Simulation summary

Calculations on LiMnVO$_{4}$ (Cmcm) with DFT-PBE yield a net magnetization of 0.0 μ_B/atom. Calculations on Co4BeGaSi2 (P4/mmm) with DFT-r2SCAN yield a direction-averaged CLTE at room temperature (full QHA with r2SCAN) of 10.2 ppm/K and a proportion of the positive part of the thermal expansion coefficient α at room temperature cancelled by phonons with Grüneisen parameter γ < 0, from the r2SCAN functional of 0.0 %. With DFT-PBE, we obtain for Co$_{2}$BeAl$_{2}$ (I4/mmm) a mean atomic volume of 11 Å^3/atom. With HSE06@PBE, we obtain for an isolated sheet of WTe$_{2}$ (tungsten ditelluride) (parallel-stacked bilayer, Te on top of Te) a calculated band gap of 1.5 eV. With DFT-PBE, we obtain for SnZn2Se3 (Immm) (remark: doubtful: it includes the strain energy of another functional's geometry) a formation energy per atom of -0.4 eV per atom. With r²SCAN+rVV10, we obtain for YScCl$_{3}$ (C2/m) (remark: without LO-TO splitting) a highest optical phonon frequency at Γ of 297 cm⁻¹. With DFT-PBE, we obtain for Fe$_{2}$Co$_{3}$Ni (Cm) (+1.5% (100) biaxial strain) (remark: doubtful) an E$_{strain}$ of 4.486 meV atom⁻¹. With DFT-r2SCAN, we obtain for Sr$_{2}$ZrO$_{3}$ (Immm) a formation energy per atom of -2.9 eV per atom. Calculations on CaCu$_{2}$Al$_{3}$ (P6/mmm) with DFT-r2SCAN yield a formation energy per atom of -0.4 eV per atom. Calculations on VIBr$_{2}$ (P-1) with r²SCAN+U yield a calculated band gap of 1.0 eV. Calculations on HgZn(SCN)4 (I-4) with DFT-HSE06 yield a calculated band gap of 3.6 eV. Calculations on La$_{2}$CF (P-3m1) with DFT-r2SCAN yield a ρ(300 K) of 170 micro-ohm cm. Calculations on Mn$_{3}$AgAu (I4mm) with DFT-r2SCAN yield an RMS Fermi velocity v$_{F}$,rms of 5.59 10⁵ m/s. Calculations on LiCa3NbN4 (Pnna) with the Wannier-Mott model (on r²SCAN's masses and permittivity) yield a Wannier-Mott exciton binding energy of 0.312 eV and an exciton Bohr radius (Wannier-Mott model) of 4.2 Å. Calculations on AlBNP (P-6m2) (-1% biaxial strain in the (0001) plane) with PBE+D3(BJ) yield an E$_{strain}$ of 5.493 meV atom⁻¹ and a half-trace of the in-plane stress tensor (compression negative) of -6.374 GPa. Calculations on rhombohedral cesium germanium triiodide with DFT-r2SCAN yield a volumetric mass density of 4.37 g/cm^3 and an energy of cohesion of 2.60 eV per atom. With DFT-PBEsol, we obtain for fluorite-type PtIn$_{2}$ a ρ(300 K) for 8 nm × 8 nm wire of 16.9 micro-ohm cm. With r²SCAN+rVV10, we obtain for Na$_{2}$AgVSe$_{4}$ (Pc) a volumetric mass density of 4.33 g/cm^3, a decomposition energy ΔE$_{d}$ (compound minus competing phases) of 43 meV atom⁻¹ and an energy of cohesion of 3.46 eV per atom. Calculations on LiCaVO$_{4}$ (I2$_{1}$2$_{1}$2$_{1}$) with DFT-r2SCAN yield a calculated band gap of 4.0 eV. With r²SCAN+rVV10, we obtain for petedunnite (CaZnSi2O6) (C2/c) a volumetric mass density of 3.90 g/cm^3, a decomposition energy ΔE$_{d}$ (compound minus competing phases) of -7 meV atom⁻¹ and an energy of cohesion of 5.99 eV per atom. Calculations on A15 V3Pt (Pm-3n) with DFT-PBEsol yield a formation energy per atom of -0.5 eV per atom. Calculations on InTiNbN$_{4}$ (Ima2) with DFT-HSE06 yield a calculated band gap of 2.0 eV. With DFT-PBE, we obtain for Hf$_{2}$Pd (I4/mmm) an electronic DOS in a window of about ±0.2 eV centered on the Fermi energy of 0.661 states/eV per atom and a Fermi-surface average of v$_{F}$ of 4.476 10⁵ m/s. Calculations on CaCrF$_{6}$ (R-3) with r²SCAN+U yield a formation energy per atom of -3.3 eV per atom. With DFT-r2SCAN, we obtain for LaSCl (lanthanum sulfide chloride) (P4/nmm) a min. optical phonon freq. at Γ (imag. as negative) of -49.05 cm⁻¹. Calculations on a neutral missing W atom in hexagonal WVS₄ (P-6m2) (24-atom simulation cell) with PBE+D3(BJ) yield an average outward movement of the atoms coordinating the defect site of 0.002 Å and a displacement d$_{max}$ of the most displaced host atom of 0.066 Å. With DFT-r2SCAN, we obtain for Ag$_{2}$CO$_{3}$ (silver carbonate) (P2$_{1}$/m) a calculated band gap of 0.8 eV. As measured, it has an optical gap of 2.36 eV (from a Tauc plot for an indirect gap, at an unstated temperature, by diffuse reflectance, on a powder). Calculations on Nb$_{6}$InSn (Pm-3) with rev-vdW-DF2 (remark: doubtful: the cell and its end members may not have kept one structure) yield a mixing enthalpy with respect to Pm-3n Nb$_{3}$Sn and Pm-3n Nb$_{3}$In of 2.500 meV atom⁻¹. Calculations on Ra3Au (Immm) (wavelength: 633, thickness: 10) with DFT-r2SCAN yield a lowest of the three principal plasma energies of 1.69 eV, an E$_{p}$,mid/E$_{p}$,max of the three principal plasma energies of 0.83, a width of the transparency window above the lowest plasmon of 0.00 eV, a R at 633 nm of 58 %, a plasmonic figure of merit −ε′/ε″ at 633 nm of 0.55 and a perceptual lightness L* of 82. Calculations on YThTe$_{4}$I (Pmm2) with r²SCAN+rVV10 yield a net magnetization of 0.0 μ_B/atom. Calculations on Al$_{2}$GeSe$_{3}$Br$_{2}$ (P-3m1) with r²SCAN+D4 yield a mean atomic volume of 28 Å^3/atom. With DFT-PBEsol, we obtain for VCd$_{3}$ (I4/mmm) a min. optical phonon freq. at Γ (imag. as negative) of 94.44 cm⁻¹.